First-principles data

compound & space group & system & functional & remark & result & lab value \\
\hline
trigonal CaPaWO$_6$ & P$\bar{3}$1c & - & r2SCAN meta-GGA & - & computed smallest direct band-gap energy E$_g$,dir 0.30 eV; computed band gap including spin-orbit coupling 0.27 eV & - \\
tetragonal ZrNbSi$_2$Bi$_2$ & P4mm & -2.4% axial strain in the [001] direction & PBEsol+DMFT & - & largest lasting magnetic moment of any d shell in the paramagnetic regime 0.081 μB; maximum instantaneous local moment of a d shell 1.739 μB; QP mass enhancement 1.041 & - \\
tetragonal ordered Hf$_{0.5}$Zr$_{1.5}$Zn & P4mm & - & r2SCAN+SOC & - & enthalpy of formation -0.20 eV per atom & - \\
monoclinic FeTa$_2$S$_6$ & Cm & at 600 kelvin & r2SCAN+rVV10 & - & v$_{median}$ of heat carriers along the axis of smallest κ 1.5 km s⁻¹; median relaxation time of heat-carrying phonons along the lowest-κ direction 54 ps & - \\
triclinic BaNiTiO$_4$ & P$\bar{1}$ & - & r2SCAN+U & - & volume 12.4 Å3/atom & - \\
rhombohedral Sb & - & - & OFR2 & - & elastic constant C$_{33}$ 53.3 GPa; elastic constant C$_{44}$ 38.7 GPa; elastic constant C$_{66}$ 38.3 GPa & C33 = 44.5 GPa (single crystal, ultrasonic pulse echo), C44 = 39.3 GPa (single crystal, 295 K), C66 = 34.2 GPa (single crystal, ultrasonic pulse echo) \\
triclinic ZnVO$_3$ & P$\bar{1}$ & - & r2SCAN meta-GGA & doubtful & effective mass of electrons 4.56 mₑ & - \\
C13H15CuN3O5 & Pc & - & r2SCAN+rVV10 & - & C44 7.0 GPa; C55 15.8 GPa; C66 4.0 GPa; C15 12.6 GPa; C25 3.1 GPa; C35 10.9 GPa & - \\
tetragonal AuPd$_4$ & I4/mmm & - & r2SCAN meta-GGA & - & volume 15.4 Å3/atom & - \\
monoclinic Sc$_2$GeO$_5$ & C2/c & - & r2SCAN meta-GGA & - & volume 12.5 Å3/atom & - \\
zircon-type YAsO4 & I41/amd & - & r2SCAN meta-GGA & - & bulk modulus divided by modulus of rigidity 2.34; longitudinal sound velocity 6.75 km s⁻¹; shear-wave speed c$_s$ 3.52 km s⁻¹; average speed of sound 3.94 km s⁻¹; Debye temperature θ$_D$ 497 K; minimum lattice thermal conductivity 1.4 W/m-K & - \\
tetragonal Ba$_5$Ga$_2$Ge & I4/mcm & - & r2SCAN meta-GGA & - & product of resistivity and electron mean free path along the least favourable axis 119 ×10⁻¹⁶ Ω m²; degree of transport spin polarisation 40 % & - \\
monoclinic LiNpICl$_4$ & C2/m & - & r2SCAN+rVV10 & - & electron effective mass m$_n$* (density of states) 15 mₑ; effective density of states for electrons at T = 300 K 1.4e+21 cm^-3; CB1–CB2 separation within the CBM spin channel 0.09 eV; hole effective mass m$_p$* 5.7 mₑ; hole density-of-states effective mass 5.5 mₑ; 300 K effective density of valence-band states N$_V$ 3.2e+20 cm^-3 & - \\
YSc2GaN4 & Pm & - & r2SCAN meta-GGA & - & frequency of the lowest Γ-point optical mode (negative values denote imaginary frequencies) 91.90 cm^-1 & - \\
HgAl2Cl8 & C2/c & - & r2SCAN+rVV10 & - & effective mass of electrons 1.30 mₑ & - \\
orthorhombic La$_2$AgAlS$_5$ & Cmc2$_1$ & - & r2SCAN shifted to the HSE06 gap & - & static index of refraction (electronic only) 2.59; optical permittivity ε$_{opt}$ 6.70; n at 589 nm 2.81; long-wavelength birefringence 0.033; birefringence Δn at 589 nm 0.043; direct absorption onset at α = 1 μm⁻¹ 2.28 eV & - \\
Y2RhIr & P4/mmm & - & r2SCAN meta-GGA & - & Ir-site μ$_{spin}$ magnitude (incl. SOC) 0.20 μB; net μ$_{spin}$ (SOC) 0.14 μB per formula unit & - \\
orthorhombic LaPdAg & Pnma & - & r2SCAN meta-GGA & - & EPC constant λ 0.29; relative contribution of the three lowest phonon branches to λ 15 %; critical temperature for superconductivity 0.00 K; anisotropic T$_c$ 0.00 K; phonon-enhanced Sommerfeld coefficient 4.2 mJ/(K² mol of formula units); Fermi-level density of states g(E$_F$) summed over spin 0.47 per eV per atom & - \\
cubic Ag$_4$Al & P2$_1$3 & - & r2SCAN meta-GGA & - & volume 16.9 Å3/atom & - \\
cubic Ra$_2$SrTeO$_6$ & Fm$\bar{3}$m & - & r2SCAN shifted to the HSE06 gap & - & direct absorption onset at α = 10 μm⁻¹ 6.29 eV; linear absorption coefficient (direct transitions, 589 nm) 0.00 per μm; photovoltaic efficiency limit of a 0.5 μm film from direct optical transitions 0.0 % & - \\
columbite-type CaNb$_2$O$_6$ & - & using the r²SCAN-relaxed structure & mBJ & - & computed smallest direct band-gap energy E$_g$,dir 4.58 eV & - \\
monoclinic Sc$_2$Zr$_4$Ga$_3$N$_3$ & C2/c & - & r2SCAN meta-GGA & - & unscreened plasma frequency 3.22 eV; root-mean-square Fermi velocity 5.00 ×10⁵ m/s; ρ$_0$ × λ 25.0 ×10⁻¹⁶ Ω m²; minimum unscreened plasma frequency 2.09 eV; largest principal value of ω$_p$ 3.66 eV; best-axis ρλ 20.1 ×10⁻¹⁶ Ω m² & - \\
Br3 Cs1 Mg1 & No. 194 & - & r2SCAN+rVV10 & - & shear modulus of elasticity 8 GPa; elastic modulus (E) 21 GPa & - \\
La2PdGe3 & Pmm2 & - & r2SCAN meta-GGA & - & DOS(E$_F$) 0.32 per eV per atom & - \\
monoclinic HfTa$_4$W & C2/m & - & r2SCAN meta-GGA & - & nearest-neighbour Ta–W distance 2.77 angstrom; nearest-neighbour Hf–Ta distance 2.92 angstrom & - \\
Lu2MgSe4 & Fd-3m & - & r2SCAN+rVV10 & - & nearest-neighbour Mg–Se distance 2.58 angstrom; nearest-neighbour Lu–Se distance 2.79 angstrom & - \\
monoclinic ordered K$_{0.4}$Li$_{0.6}$I & C2/m & shear strain of +1.8% between the [001] and [010] directions & DFT-LDA & - & computed energy band gap 3.99 eV & - \\
orthorhombic Ca$_2$GaAlO$_5$ & Ima2 & - & r2SCAN shifted to the HSE06 gap & - & direct absorption onset at α = 1 μm⁻¹ 5.21 eV; computed absorption onset relative to the band gap 0.73 eV; direct absorption onset at α = 10 μm⁻¹ 5.94 eV; linear absorption coefficient (direct transitions, 589 nm) 0.00 per μm; photovoltaic efficiency limit of a 0.5 μm film from direct optical transitions 0.0 % & - \\
cubic Ge$_2$SiN$_4$ & Fd$\bar{3}$m & +3% biaxial strain parallel to (111), zero out-of-plane strain & HSE06 hybrid DFT & - & computed minimum direct energy gap 2.603 eV & - \\
rhombohedral Hf$_2$PSe$_2$ & R$\bar{3}$m & - & r2SCAN+rVV10 & - & bulk modulus B$_0$ 51 GPa & - \\
AcOCl(001) covered by NbRuSb(100) & - & - & r2SCAN+rVV10 with HSE06 band edges & - & valence-band offset (NbRuSb minus AcOCl) 3.56 eV; conduction-band offset (NbRuSb minus AcOCl) -1.13 eV & - \\
AuK$_{4}$RbAs$_{2}$ & R-3m, #166 & - & DFT (PBEsol) & - & enthalpy of formation -0.42 eV per atom & - \\